Computed values

## Mn15Si26 in I-42d
r²SCANh results
μ_spin(Mn): 2.54 μB

## Mn2O3 in Pbca
r²SCAN+D4 results
μ_spin(Mn): 3.29 μB
experiment: ordered moment = 3.5 μB (for Mn, 2 K, neutron powder diffraction)